formula, space group, system, lab value, functional, result
orthorhombic FrBHBr3, Pnma, -, -, "r²SCAN+rVV10, harmonic", "upper-to-lower edge frequency ratio of the lowest phonon band gap (r2SCAN, 1 if no gap) 1.8; ZPVE (r²SCAN) 72.7 meV per atom; r2SCAN vibrational entropy at 298 K 238.2 J/(mol K)"
L21 MnNi2Ge, -, -, -, "a learned potential, harmonic, at constant volume, on a structure that the potential relaxed and DFT didn't", "constant-volume heat capacity C_V at 298 K (MLIP, harmonic approximation) 93.6 J/(mol K)"
tetragonal RhRuMgSb, P4/nmm, element: Sb, -, "PBEsol, harmonic", "ratio of upper to lower edge frequency of the lowest phonon band gap (PBEsol, 1 if no gap) 1.39; PBEsol zero-point energy 34.5 meV per atom; phonon entropy at 298 K calculated with the PBEsol functional 123.2 J/(mol K); average Sb vibrational frequency (PBEsol) 158 cm-1; mean force constant of Sb (PBEsol) 195 N/m; one-dimensional root mean square displacement of antimony atoms at 0 K (PBEsol) 0.0313 Å"
monoclinic divanadium pentoxide (V2O5), P21/m, -, V2O5 (Pmmn): heat capacity = 127.7 J/(mol K) (298 K), "r²SCAN+rVV10, harmonic, at constant volume", harmonic phonon specific heat C_ph at 298 K using the r2SCAN functional 123.9 J/(mol K)
orthorhombic Ca3Li4Si4, Immm, -, -, "a learned potential, harmonic, on a structure that the potential relaxed and DFT didn't", "upper-to-lower edge frequency ratio of the lowest phonon band gap (machine-learning potential, 1 if no gap) 1.13; zero-point energy from a machine-learned potential 43.8 meV per atom; vibrational entropy at 298 K from a machine-learning potential 289 J/(mol K)"
Ru2Pt, P-3m1, -, -, PET-OMAD-S (machine-learned potential), lowest zone-center optical phonon frequency (negative if imaginary) 83.37 cm-1; mean linear expansion coefficient α at room temperature 7.310 ppm/°C; linear thermal expansion coefficient perpendicular to the c axis at room temperature 8.204 ppm/°C; c-axis coefficient of thermal expansion (CTE) at room temperature 5.524 ppm/°C; mode-averaged Grüneisen parameter at room temperature 2.304; constant-pressure heat capacity at room temperature 71.73 J/(mol K)
rhombohedral AlBAs2, R3m, -, -, PET-OMAD-S (machine-learned potential), S at 298.15 K 91.68 J/(mol K)
cubic MgCaGe, F-43m, -, -, GGA-PBEsol, mean linear expansion coefficient α at room temperature 15.18 ppm/°C; mode-averaged Grüneisen parameter at room temperature 1.306; constant-pressure heat capacity at room temperature 71.58 J/(mol K); S at 298.15 K 95.76 J/(mol K)
trigonal titanium monoaluminide (TiAl), P-3m1, -, TiAl (P4/mmm): standard entropy = 52.3 J/(mol K) (298 K), PET-OMAD-S (machine-learned potential), S at 298.15 K 55.42 J/(mol K)
hexagonal MoScSi, P-62m, -, -, "PET-OMAD, quasi-harmonic to first order, at constant pressure (on a structure that the potential relaxed and DFT didn't)", heat capacity at constant pressure at 300 K by a learned potential 67.8 J/(mol K)
hexagonal Cu2La, P6/mmm, -, -, GGA-PBEsol, lowest zone-center optical phonon frequency (negative if imaginary) 122.3 cm-1; mean linear expansion coefficient α at room temperature 10.70 ppm/°C; mode-averaged Grüneisen parameter at room temperature 1.101; constant-pressure heat capacity at room temperature 74.79 J/(mol K); S at 298.15 K 126.78 J/(mol K)
rocksalt titanium(IV) carbide (TiC), -, -, "linear thermal expansion coefficient = 7.6 10⁻⁶/K (CVD fiber), heat capacity = 8.04 cal/(mol K) (293 K), standard entropy = 24.7 J/(mol K) (298 K)", GGA-PBEsol, mean linear expansion coefficient α at room temperature 5.564 ppm/°C; mode-averaged Grüneisen parameter at room temperature 1.565; constant-pressure heat capacity at room temperature 34.16 J/(mol K); S at 298.15 K 23.80 J/(mol K)
rhombohedral VTi2B6, R-3m, -, -, GGA-PBEsol, mean linear expansion coefficient α at room temperature 4.903 ppm/°C; mode-averaged Grüneisen parameter at room temperature 1.334; constant-pressure heat capacity at room temperature 133.20 J/(mol K); S at 298.15 K 84.726 J/(mol K)
SrIrN, P42/mmc, -, -, "PBEsol, harmonic", "ratio of upper to lower edge frequency of the lowest phonon band gap (PBEsol, 1 if no gap) 1.57; PBEsol zero-point energy 51.0 meV per atom; phonon entropy at 298 K calculated with the PBEsol functional 91.2 J/(mol K)"
tetragonal AlZn2SbN4, I-4, element: Sb, -, "PBEsol, harmonic, at constant volume", PBEsol harmonic phonon heat capacity C_V at 298 K 144.0 J/(mol K)
rhombohedral Ni6Co6CaB6, R-3m, -, -, "a learned potential, quasi-harmonic to first order, at constant pressure, on a structure that the potential relaxed and DFT didn't", heat capacity at constant pressure at 300 K by a learned potential 390 J/(mol K)